Computed values

Calculations on a neutral vacancy on the Sc sublattice in CoScB4 [Pbam] (μ_Sc at the Sc-rich limit) with r2SCAN yield a ΔE_f of 4.7 eV.
Calculations on nickel pyrovanadate (Ni2V2O7) [P21/c] with r2SCAN yield a mean atomic volume of 11 Å³ per atom. In the lab, it shows a volume of 11.33 Å³/atom (diffraction).